First-principles data

crystal & symmetry & expt. & theory & result \\
\hline
LaPd5Sb2 & Immm & - & r2SCAN meta-GGA & EFG tensor eigenvalue V_zz for La 7.69 ×10²¹ V/m²; (V_xx − V_yy)/V_zz at the La site 0.72; unsigned quadrupole coupling constant (QCC) of La 38.3 MHz; frequency of the uppermost La NQR line 7.75 MHz; EFG tensor eigenvalue V_zz for Sb -12.0 ×10²¹ V/m²; (V_xx − V_yy)/V_zz at the Sb site 0.85 \\
Au8Sb2Sn & P-1 & - & r2SCAN meta-GGA & EFG tensor eigenvalue V_zz for Sn 10.9 ×10²¹ V/m²; (V_xx − V_yy)/V_zz at the Sn site 0.63; EFG tensor eigenvalue V_zz for Sb -2.61 ×10²¹ V/m²; (V_xx − V_yy)/V_zz at the Sb site 0.48; unsigned quadrupole coupling constant (QCC) of Sb 34.3 MHz; frequency of the uppermost Sb NQR line 9.87 MHz \\
Al3NiSr & Pnma & - & r2SCAN meta-GGA & EFG tensor eigenvalue V_zz for Sr 5.63 ×10²¹ V/m²; (V_xx − V_yy)/V_zz at the Sr site 0.07; unsigned quadrupole coupling constant (QCC) of Sr 41.5 MHz; frequency of the uppermost Sr NQR line 6.92 MHz; EFG tensor eigenvalue V_zz for Ni 2.27 ×10²¹ V/m²; (V_xx − V_yy)/V_zz at the Ni site 0.83 \\
LaYTe3 & Cmcm & - & r2SCAN+rVV10 & EFG tensor eigenvalue V_zz for La -6.27 ×10²¹ V/m²; (V_xx − V_yy)/V_zz at the La site 0.57; unsigned quadrupole coupling constant (QCC) of La 31.2 MHz; frequency of the uppermost La NQR line 6.46 MHz; EFG tensor eigenvalue V_zz for Y -3.00 ×10²¹ V/m²; (V_xx − V_yy)/V_zz at the Y site 0.01 \\
AgAs2Sc & P4/nmm & - & r2SCAN meta-GGA & EFG tensor eigenvalue V_zz for Sc 1.67 ×10²¹ V/m²; (V_xx − V_yy)/V_zz at the Sc site 0.00; unsigned quadrupole coupling constant (QCC) of Sc 8.90 MHz; frequency of the uppermost Sc NQR line 1.91 MHz; EFG tensor eigenvalue V_zz for Ag 1.59 ×10²¹ V/m²; (V_xx − V_yy)/V_zz at the Ag site 0.00 \\
AuCu2Zn & P4/mmm & - & r2SCAN meta-GGA & EFG tensor eigenvalue V_zz for Cu -2.31 ×10²¹ V/m²; (V_xx − V_yy)/V_zz at the Cu site 0.79; unsigned quadrupole coupling constant (QCC) of Cu 12.3 MHz; frequency of the uppermost Cu NQR line 6.75 MHz; EFG tensor eigenvalue V_zz for Zn 1.20 ×10²¹ V/m²; (V_xx − V_yy)/V_zz at the Zn site 0.00 \\
La3CS2 & C2/c & - & r2SCAN meta-GGA & EFG tensor eigenvalue V_zz for C 1.09 ×10²¹ V/m²; (V_xx − V_yy)/V_zz at the C site 0.35; EFG tensor eigenvalue V_zz for S -0.54 ×10²¹ V/m²; (V_xx − V_yy)/V_zz at the S site 0.89; unsigned quadrupole coupling constant (QCC) of S 0.903 MHz; frequency of the uppermost S NQR line 0.508 MHz \\
RuBr3 & Pmmn & - & r2SCAN+rVV10 & EFG tensor eigenvalue V_zz for Ru 16.1 ×10²¹ V/m²; (V_xx − V_yy)/V_zz at the Ru site 0.02; unsigned quadrupole coupling constant (QCC) of Ru 179 MHz; frequency of the uppermost Ru NQR line 53.6 MHz \\
AgCrRb2Se4 & Fddd & - & r2SCAN+rVV10 & EFG tensor eigenvalue V_zz for Rb 1.62 ×10²¹ V/m²; (V_xx − V_yy)/V_zz at the Rb site 0.20; unsigned quadrupole coupling constant (QCC) of Rb 5.22 MHz; frequency of the uppermost Rb NQR line 2.63 MHz; EFG tensor eigenvalue V_zz for Ag -5.04 ×10²¹ V/m²; (V_xx − V_yy)/V_zz at the Ag site 0.04 \\
KYbP2O7·2H2O & P21/c & - & r2SCAN meta-GGA & EFG tensor eigenvalue V_zz for K -2.92 ×10²¹ V/m²; (V_xx − V_yy)/V_zz at the K site 0.23; unsigned quadrupole coupling constant (QCC) of K 4.26 MHz; frequency of the uppermost K NQR line 2.15 MHz \\
CaCrCuTe3 & P21/m & - & r2SCAN+rVV10 & EFG tensor eigenvalue V_zz for Ca 1.02 ×10²¹ V/m²; (V_xx − V_yy)/V_zz at the Ca site 0.54; unsigned quadrupole coupling constant (QCC) of Ca 1.01 MHz; frequency of the uppermost Ca NQR line 0.210 MHz; EFG tensor eigenvalue V_zz for Cu 1.35 ×10²¹ V/m²; (V_xx − V_yy)/V_zz at the Cu site 0.87 \\
C4H7Al3FN2O12P3 & P-1 & - & r2SCAN+rVV10 & EFG tensor eigenvalue V_zz for F -6.84 ×10²¹ V/m²; (V_xx − V_yy)/V_zz at the F site 0.55 \\
C5H5ClN2 & P21/c & - & r2SCAN+rVV10 & EFG tensor eigenvalue V_zz for Cl 34.3 ×10²¹ V/m²; (V_xx − V_yy)/V_zz at the Cl site 0.10; unsigned quadrupole coupling constant (QCC) of Cl 67.8 MHz; frequency of the uppermost Cl NQR line 33.9 MHz \\
C10H13ClN6O3 & P-1 & - & r2SCAN+rVV10 & EFG tensor eigenvalue V_zz for Cl -2.04 ×10²¹ V/m²; (V_xx − V_yy)/V_zz at the Cl site 0.87; unsigned quadrupole coupling constant (QCC) of Cl 4.03 MHz; frequency of the uppermost Cl NQR line 2.25 MHz \\
Al4Pd5Zr & P4/mmm & - & r2SCAN meta-GGA & EFG tensor eigenvalue V_zz for Zr -6.08 ×10²¹ V/m²; (V_xx − V_yy)/V_zz at the Zr site 0.00; unsigned quadrupole coupling constant (QCC) of Zr 25.9 MHz; frequency of the uppermost Zr NQR line 7.77 MHz \\
B6Ba2FNa3O12 & P63/m & - & r2SCAN meta-GGA & EFG tensor eigenvalue V_zz for F 0.65 ×10²¹ V/m²; (V_xx − V_yy)/V_zz at the F site 0.00 \\
Mn3Ni12Sb & P4/mmm & - & r2SCAN meta-GGA & EFG tensor eigenvalue V_zz for Sb 3.93 ×10²¹ V/m²; (V_xx − V_yy)/V_zz at the Sb site 0.00; unsigned quadrupole coupling constant (QCC) of Sb 51.6 MHz; frequency of the uppermost Sb NQR line 15.5 MHz \\
O6PdSr2Ti & Fm-3m & - & r2SCAN meta-GGA & EFG tensor eigenvalue V_zz for Sr 0.00 ×10²¹ V/m²; EFG tensor eigenvalue V_zz for Pd 0.00 ×10²¹ V/m²; EFG tensor eigenvalue V_zz for Ti 0.00 ×10²¹ V/m²; EFG tensor eigenvalue V_zz for O 12.2 ×10²¹ V/m²; (V_xx − V_yy)/V_zz at the O site 0.00; unsigned quadrupole coupling constant (QCC) of O 7.58 MHz \\
Sr2CoSnO6 & P4/mmm & - & r2SCAN+U & EFG tensor eigenvalue V_zz for Sr -0.48 ×10²¹ V/m²; (V_xx − V_yy)/V_zz at the Sr site 0.34; unsigned quadrupole coupling constant (QCC) of Sr 3.52 MHz; frequency of the uppermost Sr NQR line 0.581 MHz; EFG tensor eigenvalue V_zz for Co 12.5 ×10²¹ V/m²; (V_xx − V_yy)/V_zz at the Co site 0.07 \\
CCrGaMn & P63mc & - & r2SCAN meta-GGA & EFG tensor eigenvalue V_zz for Cr 2.04 ×10²¹ V/m²; (V_xx − V_yy)/V_zz at the Cr site 0.00; unsigned quadrupole coupling constant (QCC) of Cr 7.39 MHz; frequency of the uppermost Cr NQR line 3.69 MHz; EFG tensor eigenvalue V_zz for Mn 1.08 ×10²¹ V/m²; (V_xx − V_yy)/V_zz at the Mn site 0.00 \\
orthorhombic KNbO3 & - & field gradient asymmetry 0.8 (for Nb) & r2SCAN meta-GGA & EFG tensor eigenvalue V_zz for K 0.037 ×10²¹ V/m²; (V_xx − V_yy)/V_zz at the K site 0.57; unsigned quadrupole coupling constant (QCC) of K 0.055 MHz; frequency of the uppermost K NQR line 0.029 MHz; EFG tensor eigenvalue V_zz for Nb -3.53 ×10²¹ V/m²; (V_xx − V_yy)/V_zz at the Nb site 0.75 \\
Rb3Al2(PO4)3 & Cmc21 & - & r2SCAN meta-GGA & EFG tensor eigenvalue V_zz for Al 0.38 ×10²¹ V/m²; (V_xx − V_yy)/V_zz at the Al site 0.34; unsigned quadrupole coupling constant (QCC) of Al 1.34 MHz; frequency of the uppermost Al NQR line 0.394 MHz \\
Sr2AuRhO6 & C2/m & - & r2SCAN meta-GGA & EFG tensor eigenvalue V_zz for Sr -8.68 ×10²¹ V/m²; (V_xx − V_yy)/V_zz at the Sr site 0.49; unsigned quadrupole coupling constant (QCC) of Sr 64.0 MHz; frequency of the uppermost Sr NQR line 10.5 MHz; EFG tensor eigenvalue V_zz for Rh -2.94 ×10²¹ V/m² \\
MoTi6V2 & P-1 & - & r2SCAN meta-GGA & EFG tensor eigenvalue V_zz for V 1.82 ×10²¹ V/m²; (V_xx − V_yy)/V_zz at the V site 0.92; unsigned quadrupole coupling constant (QCC) of V 2.29 MHz; frequency of the uppermost V NQR line 0.445 MHz; EFG tensor eigenvalue V_zz for Mo 9.88 ×10²¹ V/m²; (V_xx − V_yy)/V_zz at the Mo site 0.67 \\
AgCrTiSe4 & Ima2 & - & r2SCAN meta-GGA & EFG tensor eigenvalue V_zz for Ag -1.90 ×10²¹ V/m²; (V_xx − V_yy)/V_zz at the Ag site 0.11; EFG tensor eigenvalue V_zz for Cr -0.89 ×10²¹ V/m²; (V_xx − V_yy)/V_zz at the Cr site 0.31; unsigned quadrupole coupling constant (QCC) of Cr 3.25 MHz; frequency of the uppermost Cr NQR line 1.65 MHz \\
Ni3Ti & P63/mmc & - & r2SCAN meta-GGA & EFG tensor eigenvalue V_zz for Ti -1.34 ×10²¹ V/m²; (V_xx − V_yy)/V_zz at the Ti site 0.00; unsigned quadrupole coupling constant (QCC) of Ti 7.99 MHz; frequency of the uppermost Ti NQR line 1.71 MHz; EFG tensor eigenvalue V_zz for Ni 2.98 ×10²¹ V/m²; (V_xx − V_yy)/V_zz at the Ni site 0.51 \\
Ga5I6In & C2/m & - & r2SCAN+rVV10 & EFG tensor eigenvalue V_zz for In -0.69 ×10²¹ V/m²; (V_xx − V_yy)/V_zz at the In site 0.17; unsigned quadrupole coupling constant (QCC) of In 12.8 MHz; frequency of the uppermost In NQR line 2.13 MHz \\
EuGe2Ir & Cmcm & - & r2SCAN meta-GGA & EFG tensor eigenvalue V_zz for Eu 4.86 ×10²¹ V/m²; unsigned quadrupole coupling constant (QCC) of Eu 106 MHz; frequency of the uppermost Eu NQR line 31.7 MHz \\
La3Ni2Si2 & Immm & - & r2SCAN meta-GGA & EFG tensor eigenvalue V_zz for Ni -5.48 ×10²¹ V/m²; (V_xx − V_yy)/V_zz at the Ni site 0.43; unsigned quadrupole coupling constant (QCC) of Ni 21.5 MHz; frequency of the uppermost Ni NQR line 11.1 MHz; EFG tensor eigenvalue V_zz for Si -0.90 ×10²¹ V/m²; (V_xx − V_yy)/V_zz at the Si site 0.86 \\
Y2ScCSb & P4/mmm & - & r2SCAN meta-GGA & EFG tensor eigenvalue V_zz for Y -24.1 ×10²¹ V/m²; (V_xx − V_yy)/V_zz at the Y site 0.01; EFG tensor eigenvalue V_zz for Sc -13.5 ×10²¹ V/m²; (V_xx − V_yy)/V_zz at the Sc site 0.00; unsigned quadrupole coupling constant (QCC) of Sc 71.9 MHz; frequency of the uppermost Sc NQR line 15.4 MHz \\
Li2PtSi3 & P63/mmc & - & r2SCAN meta-GGA & EFG tensor eigenvalue V_zz for Li 0.07 ×10²¹ V/m²; (V_xx − V_yy)/V_zz at the Li site 0.00; unsigned quadrupole coupling constant (QCC) of Li 0.071 MHz; frequency of the uppermost Li NQR line 0.036 MHz; EFG tensor eigenvalue V_zz for Si -1.33 ×10²¹ V/m²; (V_xx − V_yy)/V_zz at the Si site 0.20 \\
Br8Ga2InTl & I-4m2 & - & r2SCAN+rVV10 & EFG tensor eigenvalue V_zz for Tl -4.82 ×10²¹ V/m²; (V_xx − V_yy)/V_zz at the Tl site 0.00; EFG tensor eigenvalue V_zz for In -2.00 ×10²¹ V/m²; (V_xx − V_yy)/V_zz at the In site 0.00; unsigned quadrupole coupling constant (QCC) of In 37.4 MHz; frequency of the uppermost In NQR line 6.23 MHz \\